compound & space group & system & theory & remark & top zone-centre optical mode [cm-1] & measured \\
\hline
CaCo3(CO3)4 & P1 & - & r²SCAN+U & without LO-TO splitting & 1491 & - \\
cubic BaSi$_{2}$ & - & +1.2% biaxial strain in the (001) plane & PBEsol & without LO-TO splitting & 365 & BaSi2 (orthorhombic, Pnma): highest zone-centre phonon 486 cm⁻¹ (film, Raman microscopy) \\
Cs$_{2}$TaBr$_{6}$ & Fm$\bar{3}$m & - & WC & without LO-TO splitting & 210 & - \\
Hf2GeN4 & I-42d & -1.2% uniaxial strain along [001] & PBEsol & without LO-TO splitting & 782 & - \\